Calculated properties

compound & space group & functional & remark & result & lab value \\
\hline
triclinic Cl$_2$Cu$_3$O$_6$Se$_2$ & No. 2 & r2SCAN+U & - & T$_N$ 29 K; T$_{ord}$ (mean field) 88 K; θ$_{CW}$ -82 K; width of the magnon spectrum 40 meV; highest magnon speed 13 km/s; smallest spin wave velocity 4.8 km/s & - \\
tetragonal Ac$_2$BaMnS$_5$ & No. 140 & r2SCAN+rVV10 & - & T$_N$ 60 K; T$_{ord}$ (mean field) 88 K; θ$_{CW}$ -88 K; width of the magnon spectrum 9.1 meV; highest magnon speed 7.1 km/s; smallest spin wave velocity 3.8 km/s & - \\
monoclinic CrF$_9$Mn$_2$Tl$_3$ & No. 12 & r2SCAN+U & - & T$_N$ 49 K; T$_{ord}$ (mean field) 80 K; θ$_{CW}$ -33 K; width of the magnon spectrum 15 meV; highest magnon speed 2.9 km/s; smallest spin wave velocity 0.95 km/s & - \\
trigonal AgCl$_8$K$_3$Mn$_2$ & No. 164 & r2SCAN+U+rVV10 & - & T$_N$ 1.2 K; T$_{ord}$ (mean field) 4.3 K; θ$_{CW}$ -13 K; width of the magnon spectrum 0.76 meV; highest magnon speed 0.24 km/s & - \\
monoclinic Co$_2$LiO$_4$ & No. 15 & r2SCAN+U & - & T$_N$ 14 K; T$_{ord}$ (mean field) 20 K; θ$_{CW}$ -17 K; width of the magnon spectrum 12 meV; highest magnon speed 4.5 km/s; smallest spin wave velocity 1.9 km/s & - \\
MoCo3Ga2 & P4/mmm & r2SCAN meta-GGA & - & T$_N$ 289 K; T$_{ord}$ (mean field) 424 K & - \\
Ti6MnFe & I4/mmm & r2SCAN meta-GGA & - & T$_N$ 241 K; T$_{ord}$ (mean field) 395 K; θ$_{CW}$ -384 K; width of the magnon spectrum 195 meV; highest magnon speed 68 km/s; smallest spin wave velocity 34 km/s & - \\
α-copper(II) iodate & - & r2SCAN meta-GGA & - & T$_N$ 8.6 K; T$_{ord}$ (mean field) 12 K; θ$_{CW}$ 1.8 K; width of the magnon spectrum 11 meV; highest magnon speed 2.8 km/s; smallest spin wave velocity 1.4 km/s & Néel temperature = 8 K (by magnetic susceptibility, on a powder), Curie-Weiss temperature = -2.5 K (fitted from 8 to 300 K, by magnetic susceptibility, on a powder) \\
monoclinic Cr$_2$Na$_3$S$_6$Ti & No. 12 & r2SCAN meta-GGA & - & T$_N$ 53 K; T$_{ord}$ (mean field) 102 K; θ$_{CW}$ 55 K; width of the magnon spectrum 39 meV & - \\
xanthiosite (nickel arsenate) & No. 14 & r2SCAN+U & - & T$_N$ 19 K; T$_{ord}$ (mean field) 36 K; θ$_{CW}$ -29 K & - \\
PtRuO4 & Cmmm & r2SCAN meta-GGA & - & T$_N$ 174 K; T$_{ord}$ (mean field) 400 K; θ$_{CW}$ -327 K; width of the magnon spectrum 149 meV; highest magnon speed 66 km/s & - \\
MnTaO5 & Pnma & r2SCAN+U & - & T$_N$ 45 K; T$_{ord}$ (mean field) 63 K; θ$_{CW}$ -66 K; width of the magnon spectrum 18 meV; highest magnon speed 8.1 km/s; smallest spin wave velocity 5.8 km/s & - \\
KMnF3 & I4/mcm & r2SCAN+U & - & T$_N$ 81 K; T$_{ord}$ (mean field) 113 K; θ$_{CW}$ -122 K; width of the magnon spectrum 12 meV; highest magnon speed 4.4 km/s & Néel temperature = 86.6 K (by photopyroelectric calorimetry, on a single crystal); KMnF3 (Pm-3m): Curie-Weiss temperature = -158 K \\
tetragonal AcCrO$_4$ & No. 141 & r2SCAN+U & - & T$_N$ 18 K; T$_{ord}$ (mean field) 26 K; θ$_{CW}$ -32 K; width of the magnon spectrum 14 meV; highest magnon speed 5.6 km/s & - \\
hexagonal Co$_3$Sn$_2$Y & No. 191 & r2SCAN meta-GGA & - & T$_N$ 448 K; T$_{ord}$ (mean field) 632 K; θ$_{CW}$ 407 K; width of the magnon spectrum 406 meV; highest magnon speed 37 km/s & - \\
tetragonal Co$_2$GaZn & No. 139 & r2SCAN meta-GGA & With all its spins parallel, the crystal lies 31 meV per spin above this order in r2SCAN, which is far less than in the model. So its spins don't follow the model, and none of these values can be relied on & T$_N$ 259 K; T$_{ord}$ (mean field) 490 K; θ$_{CW}$ -817 K; width of the magnon spectrum 438 meV & - \\